Calculated properties

ZnSc₂Se₄ (space group R3m)
functional: r2SCAN+D3(BJ)
calculated band gap Eg: 0.76 eV
experiment: ZnSc2Se4 (Fd-3m): band gap = 1.35 eV (powder, diffuse reflectance)

HfMoSn₂S₈ (space group C2/m), under biaxial strain of -0.75% in the (010) plane
functional: HSE
calculated band gap Eg: 0.00 eV

LaAlPAs (space group R3m)
functional: sX-LDA
calculated band gap Eg: 1.53 eV

Co₂S₃ (space group R3̄c)
functional: HSE
calculated band gap Eg: 0.77 eV

CsAcO2 (space group P63/mmc)
functional: DD-r2SCANH
calculated band gap Eg: 5.31 eV

Nb₅SnGe₂ (space group I4/mcm)
functional: r²SCAN
calculated band gap Eg: 0.00 eV

Al₂SeO₆ (space group P4₂/mnm)
functional: HSE
calculated band gap Eg: 3.55 eV

Sr3Zr2O7 (space group I4/mmm)
functional: r²SCAN
calculated band gap Eg: 3.79 eV

AlGa₃P₂Sb₂ (space group C2)
functional: HSE
calculated band gap Eg: 1.61 eV

Co₄HfNbSi₄ (space group Cmmm)
functional: WC
calculated band gap Eg: 0.00 eV

KPuSiSe₄ (space group P1̄)
functional: r2SCAN+rVV10
calculated band gap Eg: 0.76 eV

V₆WGe (space group Pm3̄)
functional: r²SCAN
calculated band gap Eg: 0.00 eV

Th13O14Te12 (space group P-3m1)
functional: HSE
calculated band gap Eg: 1.58 eV

Ca₂PN₃ (space group Cmce)
functional: r²SCAN
calculated band gap Eg: 3.09 eV

Y8C2BiPb3 (space group Amm2), +1.6% biaxial strain in the (001) plane, other dimensions held
functional: HSE12s
calculated band gap Eg: 0.00 eV

montroydite (HgO) (space group Pnma), under biaxial strain of +2% in the (001) plane
functional: HSE06+D3
calculated band gap Eg: 2.58 eV
experiment: unstrained HgO (Pnma): band gap = 2.19 eV (powder, photoconductivity)

Rb6TeSe5 (space group P31m)
functional: PBE0
calculated band gap Eg: 2.48 eV

La₄AuTe₃ (space group Cmmm)
functional: r2SCAN+rVV10
calculated band gap Eg: 0.00 eV

SrCa₂Zn₂ (space group Cmmm)
functional: HSE
calculated band gap Eg: 0.00 eV

CaZr4S8 (space group R-3m)
functional: HSE
calculated band gap Eg: 0.00 eV

Ag₅H₂F₁₂ (space group P2₁/c)
functional: r²SCAN
calculated band gap Eg: 0.65 eV

Ge₈H₂₄N₆NiO₄ (space group P1̄)
functional: HSE
calculated band gap Eg: 3.68 eV

BaMgAu₂Zn (space group I4̄m2)
functional: HSE
calculated band gap Eg: 0.00 eV

Ag₂ClF (space group Cmce)
functional: HSE
calculated band gap Eg: 2.26 eV